DFT results

formula & method & volume [Å³/atom] & measured \\
\hline
1T-PdTe2 & DFT-PBEsol & 23.9 & volume 23.90 Å³/atom (113 K, diffraction) \\